First-principles data

With PET-OMAD-S (machine-learned potential), we obtain for Mo3V3Si2 in R32, #155 (1:1 superlattice) an average volume per atom of 13.4 A^3/atom.

Calculations on lead(II) tungstate-III with r²SCAN yield an average volume per atom of 14.1 A^3/atom. When PbWO4 (I41/a) is measured, the volume is 14.81 Å³/atom (290 K, diffraction).